Computed values

| Crystal | Space group | Case | Method | Result | experiment |
|---|---|---|---|---|---|
| Fr2K6Te3Se | Fmm2 | with the lattice vectors of Fr2Rb6Te3Se | SCAN | theoretical lowest direct bandgap 1.894 eV | - |
| C8H13NO3S | P21 | - | r2SCAN+rVV10 | occupation n_2p per N atom 3.7; occupied N 2p band center relative to the valence band maximum -4.82 eV; occupation n_3p per S atom 4.0; occupied S 3p band center relative to the valence band maximum -2.06 eV | - |
| Ba3SrSi2 | Pmc21 | - | DFT-r2SCAN | lattice vibrational free energy at 50 K 18 meV/atom; lattice vibrational free energy at 100 K 10 meV/atom; lattice vibrational free energy at 200 K -20 meV/atom; lattice vibrational free energy at 298 K -62 meV/atom; lattice vibrational free energy at 600 K -236 meV/atom; lattice vibrational free energy at 1000 K -525 meV/atom | - |
| Ni2V2O7 | P21/c | - | r2SCAN+rVV10 | atomic volume 11 Å³ per atom | volume 11.33 Å³/atom (diffraction) |